formula; symmetry; system; method; remark; result; measured
TeO2; C2; +3% biaxial strain in the (100) plane, other dimensions held; DFT (PBEsol); doubtful: it relaxed to a cell whose proportions differ from the given one's by over 8%; "lowest q = 0 optical phonon frequency ν_opt (minus sign if imaginary) 89.14 cm^-1; mean clamped-ion dielectric constant 5.149; static refractive index n(0) averaged over directions 2.269"; "unstrained TeO2 (alpha, tetragonal paratellurite, P41212): electronic permittivity = 5.38 (single crystal, along c, 300 K, FT-IR reflectance); unstrained TeO2 (amorphous): refractive index = 2.2 (at 589 nm)"
ordered Mo0.5W0.5SiC2; P3m1; -; HSE06 hybrid DFT; -; lowest q = 0 optical phonon frequency ν_opt (minus sign if imaginary) 70.41 cm^-1; -
thallium nickel fluoride (TlNiF6); R-3; -; PET-OMat-S (machine-learned potential); -; lowest q = 0 optical phonon frequency ν_opt (minus sign if imaginary) 122.6 cm^-1; -
Mn-Co-Ni-Tl compound MnCoNiTl; F-43m; -; PET-OMat-S (machine-learned potential); -; lowest q = 0 optical phonon frequency ν_opt (minus sign if imaginary) 164.8 cm^-1; -
ordered Hf0.5Ti0.5Te2; P2/m; under an applied pressure of 6 GPa; rVV10; -; lowest q = 0 optical phonon frequency ν_opt (minus sign if imaginary) 80.97 cm^-1; -
Cu3Au-type Pt3In; -; +2.25% [111] uniaxial strain, lateral dimensions fixed; DFT (PBEsol); -; lowest q = 0 optical phonon frequency ν_opt (minus sign if imaginary) 92.58 cm^-1; -
Ru-Ni-Zn-Ga compound RuNiZnGa; F-43m; -; optB88-vdW; -; lowest q = 0 optical phonon frequency ν_opt (minus sign if imaginary) 163.2 cm^-1; -
Ca-Rh-Pt compound Ca2RhPt3; R-3m; under +2.25% shear between [1-100] and [0001]; PET-OMat-S (machine-learned potential); -; lowest q = 0 optical phonon frequency ν_opt (minus sign if imaginary) 77.73 cm^-1; -
Ba-Sr-Pd compound Ba2Sr3Pd; Immm; (001) plane strained biaxially by -0.8%; r2SCAN meta-GGA; -; lowest q = 0 optical phonon frequency ν_opt (minus sign if imaginary) 29.93 cm^-1; -
CaAuAs; P63mc; on the lattice of CaAuSb; BEEF-vdW; doubtful; lowest q = 0 optical phonon frequency ν_opt (minus sign if imaginary) 18.33 cm^-1; -
Li3Zn; I4/mmm; -; DFT (PBEsol); -; lowest q = 0 optical phonon frequency ν_opt (minus sign if imaginary) 171.4 cm^-1; -
ordered CdS0.75Se0.25; P-4m2; -; DFT (PBEsol); -; lowest q = 0 optical phonon frequency ν_opt (minus sign if imaginary) 39.70 cm^-1; -
Cu2ZnGeTe4; I-4; +1% biaxial strain in the (110) plane, other dimensions held; PET-OMat-S (machine-learned potential); -; lowest q = 0 optical phonon frequency ν_opt (minus sign if imaginary) 53.71 cm^-1; -
RuW3CN3; P-6m2; -; DFT (PBEsol); -; lowest q = 0 optical phonon frequency ν_opt (minus sign if imaginary) -150.4 cm^-1; -
GeAs2Te4; R-3m; (0001) plane strained biaxially by +2.4%; rVV10; -; lowest q = 0 optical phonon frequency ν_opt (minus sign if imaginary) -87.80 cm^-1; -
Ba-Zn-In compound Ba5ZnIn2; Pbam; -; DFT (PBEsol); -; lowest q = 0 optical phonon frequency ν_opt (minus sign if imaginary) 23.37 cm^-1; -
Ti2ZrTaW4Si4; Amm2; -; DFT (PBEsol); -; lowest q = 0 optical phonon frequency ν_opt (minus sign if imaginary) 76.71 cm^-1; -
D03 Fe3Ge; -; -; HSE06 hybrid DFT; doubtful: the run may have ended in a false, metastable or unconverged electronic or spin state; lowest q = 0 optical phonon frequency ν_opt (minus sign if imaginary) 164.9 cm^-1; -
iron silicide (FeSi2); P42/mnm; in the unit cell of FeGe2; HSE06 hybrid DFT; -; lowest q = 0 optical phonon frequency ν_opt (minus sign if imaginary) 159.3 cm^-1; -
Ti2AgZn; I4/mmm; -; DFT (PBEsol); -; lowest q = 0 optical phonon frequency ν_opt (minus sign if imaginary) 148.3 cm^-1; -
Li-Mg-La-Pd compound LiMgLaPd2; I-4m2; +1.6% axial strain in the [100] direction; r2SCAN meta-GGA; -; lowest q = 0 optical phonon frequency ν_opt (minus sign if imaginary) 78.97 cm^-1; -
PbCl2-type SnCl2; -; -; r²SCAN+rVV10; -; lowest q = 0 optical phonon frequency ν_opt (minus sign if imaginary) 14.26 cm^-1; -
BaSr4O5; C2/m; -; r2SCAN meta-GGA; -; "lowest q = 0 optical phonon frequency ν_opt (minus sign if imaginary) 78.19 cm^-1; lattice thermal conductivity at 300 K, averaged over x, y and z 4.446 W m⁻¹ K⁻¹; direction-averaged lattice contribution to the thermal conductivity at 300 K with every element isotopically pure 4.453 W m⁻¹ K⁻¹"; -
TiAuZn2; P4/mmm; -; HSE06 hybrid DFT; -; lowest q = 0 optical phonon frequency ν_opt (minus sign if imaginary) 94.96 cm^-1; -
Ga3GeCN3; Pm; -; r2SCAN meta-GGA; -; "lowest q = 0 optical phonon frequency ν_opt (minus sign if imaginary) 143.3 cm^-1; mean clamped-ion dielectric constant 5.922; static refractive index n(0) averaged over directions 2.433"; -
aluminum platinum silicide (AlPt2Si2); C2/m; -; DFT (PBEsol); -; lowest q = 0 optical phonon frequency ν_opt (minus sign if imaginary) 52.46 cm^-1; -
pyrite-type SiN2; -; +1.5% [110] uniaxial strain, lateral dimensions fixed; DFT (PBEsol); -; "lowest q = 0 optical phonon frequency ν_opt (minus sign if imaginary) 395.4 cm^-1; mean clamped-ion dielectric constant 5.633; static refractive index n(0) averaged over directions 2.373"; -
K2CdCl2Br2; I4/mmm; -; PET-OMat-S+D3(BJ) (machine-learned potential); -; lowest q = 0 optical phonon frequency ν_opt (minus sign if imaginary) 33.72 cm^-1; -
Ge; Cmcm; -; DFT (PBEsol); -; "lowest q = 0 optical phonon frequency ν_opt (minus sign if imaginary) 30.55 cm^-1; lattice thermal conductivity at 300 K, averaged over x, y and z 18.98 W m⁻¹ K⁻¹; direction-averaged lattice contribution to the thermal conductivity at 300 K with every element isotopically pure 20.18 W m⁻¹ K⁻¹"; Ge (Fd-3m): thermal conductivity = 59 W/(m K) (300 K)
Ta-Ir-Au-Ni compound TaIrAuNi; I-4m2; -; BEEF-vdW; -; lowest q = 0 optical phonon frequency ν_opt (minus sign if imaginary) 93.42 cm^-1; -
ordered Cd0.5Hg0.5BeTe2; P3m1; -; r2SCAN meta-GGA; -; lowest q = 0 optical phonon frequency ν_opt (minus sign if imaginary) 18.81 cm^-1; -
Ca2Cu2Ge2C; C2/m; -; r2SCAN meta-GGA; -; lowest q = 0 optical phonon frequency ν_opt (minus sign if imaginary) 87.53 cm^-1; -